Se1 Ta2 in P4/nmm, #129 by PBEsol with the coupling to phonons, with spin-orbit coupling -> Sommerfeld coefficient with SOC 9.24 mJ/(mol K²) [observed: Sommerfeld coefficient 12.39 mJ/(mol K²) (from the low-temperature heat capacity, on a polycrystal)]